Q: What does PBEsol+SOC give for iron monoaluminide (#221)?
A: The density of states within about 0.2 eV of the Fermi level is 1.108 states/eV per atom, the largest spin moment on one atom is 0.737 μB and the largest orbital moment on one atom, in size is 0.041 μB.
As measured, it has an ordered moment of 0 μB (for Fe).